Calculated properties

DFT-r2SCAN run on Rb3DyTa2O8 in P-3m1 (remark: 4f levels left out) finished: theoretical band gap = 4.99 eV
r2SCAN shifted to the HSE06 gap run on silver niobium oxide (AgNb3O8) in P2_1/c finished: refractive index extrapolated to infinite wavelength = 2.30, electronic dielectric constant = 5.30, index of refraction n for 589 nm light = 2.40, Δn (long-wavelength limit) = 0.117, birefringence (λ = 589 nm) = 0.142, V-number = 16
DFT-HSE06 run on monoclinic ZrO2, niobium atom occupying a zirconium lattice site complexed with a missing zirconium atom (remark: the host may rearrange around Nb_Zr–v_Zr(+1); the host may rearrange around v_Zr(0); v_Zr can rearrange into a lower defect) finished: binding energy Eb (Nb_Zr^+ + v_Zr^0 ⇌ (Nb_Zr-v_Zr)^+, energy cost of separating the pair) = 0.21 eV
r2SCAN+rVV10 and r2SCAN run on C3H5N5O3Zn in Cc finished: Fröhlich α (electrons) = 4.72, Eb (electron polaron) = 240 meV, electron polaron mass = 7.6 m0, hole Fröhlich parameter αh = 10.8, mean LO phonon frequency ωLO = 47 meV
DFT-HSE06 run on Ba2PbYCu3O7 in Cm finished: theoretical direct band gap = 2.34 eV, theoretical band gap in the presence of spin-orbit coupling = 2.04 eV
r2SCAN+rVV10 with HSE06 band edges run on ordered Mg0.5Zn0.5SnAs2 in I-4, iron atom occupying a tin lattice site, site 2b at 0 0 0.5, in the growth that favours it most finished: formation energy for EF in the middle of the band gap = 1.51 eV
DFT-r2SCAN run on KNa2P3O9 in P-1 finished: r2SCAN Eg w/o SOC = 6.03 eV
DFT-r2SCAN run on strontium zinc nitride (SrZn2N2) in C2/m finished: rigidity modulus = 64.6 GPa, modulus of elasticity in tension = 164 GPa, Poisson's ratio σ = 0.27, mass density = 6.05 g/cm3, bulk modulus B = 118 GPa, universal anisotropy index A^U = 0.15
r2SCAN+rVV10 run on RuHBr4 in C2/c finished: magnetic moment per atom = 0.00 μ_B/atom
DFT-r2SCAN run on europium americium oxide (EuAmO4) in R-3m (remark: One compound that might be among its lowest competing phases, Eu5Am5O19 (structure by analogy, space group P1, with 29 atoms in its primitive cell), went uncalculated, so the energy above the hull may be too low) finished: energy above the ground-state hull = 0.0 meV/atom
r2SCAN+rVV10 run on AgBrCl in Cm finished: 4d-projected local density of states at the Fermi level per eV per silver atom = 0.20, 4p-projected local density of states at the Fermi level per eV per bromine atom = 0.28, 3p-projected local density of states at the Fermi level per eV per chlorine atom = 0.19
r2SCAN+rVV10 run on calcium phosphide (Ca5P2) in C2/c finished: theoretical band gap = 0.00 eV
DFT-r2SCAN run on CuPt-type In0.5Ga0.5P finished: hole Fröhlich polaron binding energy = 11 meV, Fröhlich binding energy for electrons = 6 meV
DFT-r2SCAN run on Ba2PtNpO6 in C2/m finished: magnitude of ms(Np) with SOC = 0.91 μB
HSE06 + SOC run on MgTi2O5 in C2/c, electrons finished: Seebeck coefficient (1e+18 cm⁻³ doping, 300 K) = -680 μV/K, Seebeck coefficient (1e+19 cm⁻³ doping, 300 K) = -482 μV/K, Seebeck coefficient (1e+20 cm⁻³ doping, 300 K) = -287 μV/K, Seebeck coefficient (1e+21 cm⁻³ doping, 300 K) = -118 μV/K
DFT-r2SCAN run on Sc-Pd-Pt compound Sc2PdPt9 in P4/mmm finished: L* = 82, a* (CIELAB colour) = -4, b* value = 1, chroma (C*ab) = 5
DFT-r2SCAN run on GeS2 in I-42d finished: me* in the ab plane = 1.4 m0, me*[001] = 0.78 m0
DFT-r2SCAN run on Sr3PtAu in Cmmm finished: D(EF) with spin-orbit interaction = 0.41 per eV per atom
DFT-r2SCAN run on W-Pd-Au compound WPd4Au in Pmmm finished: interband part of Im ε(ω) at a photon energy of 3 eV = 21, interband part of Im ε(ω) at a photon energy of 5 eV = 5.9
r2SCAN + SOC run on BaTiGeO5 in C2/c, holes finished: Seebeck coefficient (1e+18 cm⁻³ doping, 600 K) = 837 μV/K, Seebeck coefficient (1e+19 cm⁻³ doping, 600 K) = 638 μV/K, Seebeck coefficient (1e+20 cm⁻³ doping, 600 K) = 440 μV/K, Seebeck coefficient (1e+21 cm⁻³ doping, 600 K) = 243 μV/K
OFR2 run on SbRh3 in Pm-3m, +2.4% biaxial strain in the (001) plane, other dimensions held finished: near-Fermi-level density of states (DOS, window half-width ≈ 0.2 eV) = 0.571 states/eV per atom, mean Fermi speed = 3.210 10⁵ m/s, energy relative to the unstrained structure = 24.81 meV/atom, direction-averaged in-plane stress σip (positive for tension) = 10.96 GPa
PET-OMat-S (machine-learned potential) run on ordered KBr0.5I0.5 in P4/mmm finished: bulk modulus = 12 GPa
rev-vdW-DF2 run on titanium tin tantalum selenide (TiSnTaSe6) in P3m1 (remark: doubtful: it includes the strain energy of another functional's geometry) finished: formation energy per atom = -0.72 eV per atom
HSE06 + SOC run on ordered RuAs1.5P0.5 in Pm, CB electrons finished: Seebeck coefficient (1e+18 cm⁻³ doping, 600 K) = -595 μV/K, Seebeck coefficient (1e+19 cm⁻³ doping, 600 K) = -398 μV/K, Seebeck coefficient (1e+20 cm⁻³ doping, 600 K) = -210 μV/K, Seebeck coefficient (1e+21 cm⁻³ doping, 600 K) = -73 μV/K
an estimate of Ce³⁺'s light (r2SCAN+U ΔSCF and a learned potential's force constants, scaled to measurement) run on Li4Sr2CaSi2N6 in Cm finished: estimated Ce³⁺ 5d→4f emission energy = 1.41 eV
r2SCAN+U run on Sr2Cr2F10·H2O in Cmce finished: magnetic moment per atom = 0.00 μ_B/atom
r2SCAN+rVV10 run on Hg(NO3)(OH) in P2_1/c finished: electron effective mass me* along the b direction = 0.55 m0, electron effective mass at 13° from the normal to the bc plane = 0.60 m0, me* at 13° from c = 0.96 m0
DFT-r2SCAN run on NiPt2Zn in Cmmm finished: V/N = 13.6 Å³ per atom
DFT-r2SCAN run on Bi2SiO5 in Cmc2_1, Bi 4f, reference: bismuth, in space group 166 finished: binding energy relative to the valence band maximum = 157.18 eV, ΔBE = 0.18 eV, initial-state component of the XPS chemical shift = -1.23 eV, core-hole screening contribution to the binding energy shift = 1.41 eV
DFT-r2SCAN run on Pd5AgSb in P4/mmm finished: theoretical band gap = 0.00 eV
r2SCAN+rVV10 with HSE06 band edges run on bct In(101) on a rhombohedral MoS2(0001) substrate (remark: this method failed a lab check: a barrier's change between two metals on one substrate) finished: n-type SBH = 0.36 eV, p-type SBH = 1.05 eV
a hybrid's calculation of manganese's light (HSE06 ΔSCF on r2SCAN+U's structure, scaled to measurement) run on Ca2Ge3O8 in C2/m, ion: Mn2+ finished: Eem(Mn²⁺) = 2.09 eV